Computed values

r2SCAN+rVV10 run on Fr2VTeSe2 (space group No. 12) finished: heat of formation = -1.12 eV/atom
r2SCAN with HSE06 band edges run on MgCdSi2P4 (space group I-4), Al on Mg's site, in the growth that favours it most finished: midgap formation energy = 0.12 eV
SOGGA run on V2Mn3Al (space group No. 123) (remark: doubtful: it includes the strain energy of another functional's geometry) finished: heat of formation = -0.13 eV/atom
r²SCAN run on scandium oxyorthosilicate (space group No. 141) finished: square root of the c-axis mean-square displacement (MSD) of Sc at 298 K = 0.082 Å, u_rms of Sc perpendicular to c at 298 K = 0.066 Å, square root of the c-axis mean-square displacement (MSD) of Si at 298 K = 0.064 Å, u_rms of Si perpendicular to c at 298 K = 0.055 Å, square root of the c-axis mean-square displacement (MSD) of O at 298 K = 0.089 Å, u_rms of O perpendicular to c at 298 K = 0.076 Å
r²SCAN run on Rh2O3(II)-type gallium oxide, T = 300 K finished: κ_L along a in a single 100 nm grain = 6.5 W m-1 K-1, lattice contribution to the thermal conductivity along b within one grain of size 100 nm = 6.8 W m-1 K-1, c-axis lattice thermal conductivity of a single 100 nm grain = 6.5 W m-1 K-1
r²SCAN run on NiAg3Al6 (space group No. 58) finished: spectral width of the indefinite-permittivity range = 0.00 eV, ⟨ε_2^inter⟩ (800–2500 nm) = 44
r2SCAN+rVV10 run on Rb2BaPa2S7 (space group No. 139) finished: hole effective mass in the ab plane = 1.1 mₑ, c-axis hole effective mass = 5.5 mₑ
r²SCAN run on Y2CoAl4Ge2 (space group No. 139) finished: number of electrons in occupied 4d states per Y atom = 2.3, occupied Y 4d band center relative to the Fermi level = -2.61 eV, number of electrons in occupied 3d states per Co atom = 8.1, occupied Co 3d band center relative to the Fermi level = -2.02 eV, number of electrons in occupied 3p states per Al atom = 2.1, occupied Al 3p band center relative to the Fermi level = -4.02 eV
r2SCAN+rVV10 run on Ac2RhBr (space group No. 166) finished: Ac-site V_zz = -2.57 ×10²¹ V/m², Ac-site field-gradient asymmetry parameter = 0.00, Rh-site V_zz = -5.08 ×10²¹ V/m², Rh-site field-gradient asymmetry parameter = 0.00, Br-site V_zz = 2.18 ×10²¹ V/m², Br-site field-gradient asymmetry parameter = 0.00
LDA run on ScAgIn2 (space group No. 225) finished: compression modulus = 82 GPa
r2SCAN+rVV10 run on a-Te-Si-Ge (22 at.% Si and 20 at.% Ge, balance Te) (remark: a learned potential made the glass) finished: density (d) = 4.730 g/cm3, Young's modulus = 22.0 GPa, average CN = 2.83, mean bond distance = 2.582 Å, formation energy = 0.0395 eV/atom
r²SCAN run on NiRu3P2 (space group No. 26) finished: ε′(633 nm) = 5.1, imaginary dielectric function ε_2(633 nm) = 25
r²SCAN run on Bi10Mo3O24 (space group C2), neutral Bi vacancy, site 4c at 0.24 0.48 0.81, Bi-rich finished: E_f (unrelaxed) = 8.06 eV, total moment difference (final − initial) = 1 μ_B
r2SCAN+rVV10 run on BaTeO2(SO4) (space group P21) finished: volume = 14.9 Å³ per atom
r²SCAN run on TiGa2Al (space group I-4m2) finished: lightness in the CIE L*a*b* color space = 77, redness (a*) = -3, b* value = 0.00, metric chroma C*_ab = 3
r2SCAN+U run on SrCu3Mn4O12 (space group No. 204) (remark: the magnetic order is undecided) finished: highest magnetic moment on any atom = 2.62 μ_B, magnetization = 0.55 T, unsigned degree of spin polarisation at E_F = 9 %, energy advantage of parallel spin alignment over the best alternative arrangement = -51 meV per magnetic atom
GGA-PBEsol run on Mn2NiAl3 (space group No. 123), (101) face, 8.0 Å thick finished: surface energy γ = 2.29 J m⁻²
r2SCAN with hybrid band edges run on 4H-SiC/a-La0.8Sc0.2O1.5 interface (remark: a learned potential made the glass) finished: hole barrier height = 1.91 eV
r²SCAN run on Sc2CuAu (space group Fm-3m), (111) surface, ending in Cu over Sc finished: workfunction = 3.48 eV
HSE run on Ag2SO4 (space group Fd-3m) finished: calculated minimum direct band gap = 2.83 eV, bandgap calculated with spin–orbit coupling (SOC) = 2.76 eV [observed: Ag2SO4 (Fddd): optical gap 3.86 eV (at room temperature, by diffuse reflectance, on a polycrystalline sample)]
optPBE-vdW run on Ta2NiRh3 (space group C2) finished: volume = 15.1 Å³ per atom
HSE06 with spin–orbit coupling run on rhombohedral boron monosulfide, valence-band holes finished: highest power factor normalised by the relaxation time at 300 K = 5.8 ×10¹⁰ W/(m K² s), highest power factor normalised by the relaxation time at 600 K = 15 ×10¹⁰ W/(m K² s), highest power factor normalised by the relaxation time at 900 K = 26 ×10¹⁰ W/(m K² s)
HSE run on As2S3 (space group R-3m) finished: calculated band gap = 1.28 eV [observed: As2S3 (amorphous): optical gap 2.4 eV (optical absorption and photoconductivity)]
r2SCAN+rVV10 run on Li2CdSnS4 (space group No. 121) finished: heat of formation = -1.01 eV/atom
GGA-PBEsol run on mu-Ta7Co6 finished: volume = 13.8 Å³ per atom
r²SCAN run on NaSc(SO4)2 (space group No. 12) finished: 11 component of the elastic stiffness tensor in Voigt notation = 74.0 GPa, 12 component of the elastic stiffness tensor in Voigt notation = 31.0 GPa, 13 component of the elastic stiffness tensor in Voigt notation = 10.9 GPa, 22 component of the elastic stiffness tensor in Voigt notation = 148 GPa, 23 component of the elastic stiffness tensor in Voigt notation = 24.6 GPa, 33 component of the elastic stiffness tensor in Voigt notation = 41.0 GPa
r²SCAN run on FeRuSi2 (space group Pmma) finished: Drude plasma energy ħΩ_p = 3.77 eV, rms Fermi velocity ⟨v_F²⟩^(1/2) = 7.99 ×10⁵ m/s, product of resistivity and mean free path = 29.8 ×10⁻¹⁶ Ω m², smallest principal plasma frequency = 3.33 eV, largest principal plasma frequency = 4.06 eV, best-axis ρλ = 26.7 ×10⁻¹⁶ Ω m²
r2SCAN with HSE06 band edges run on 27R-silicon carbide (space group No. 160), Al replacing Si, Wyckoff position 3a (0, 0, 0.44) (remark: further charges may be stable) finished: number of unpaired spins in charge state 0 = 1, number of unpaired spins in charge state -1 = 0.00
r2SCAN+rVV10 run on MnTa2S6 (space group C2/m), at 600 K finished: median speed of heat-carrying phonons along the lowest-κ direction = 1.2 km s⁻¹, τ_median of heat carriers along the axis of smallest κ = 38 ps
r2SCAN+U+rVV10 run on Rb3TiCl4F2 (space group No. 139) finished: Ti-site V_zz = -3.23 ×10²¹ V/m², Ti-site field-gradient asymmetry parameter = 0.00, absolute value of the nuclear quadrupole coupling constant of titanium = 19.3 MHz, highest zero-field quadrupole resonance frequency of the Ti nuclei = 4.14 MHz, Cl-site V_zz = 4.74 ×10²¹ V/m², Cl-site field-gradient asymmetry parameter = 0.14
r²SCAN run on Zn2GeSe4 (space group I-4) finished: static dielectric constant = 10.2
a fit to the RPA's screening (on r2SCAN's bands) run on SrCa(O2)2 (space group No. 5) finished: range-separation parameter μ = 1.43 Å⁻¹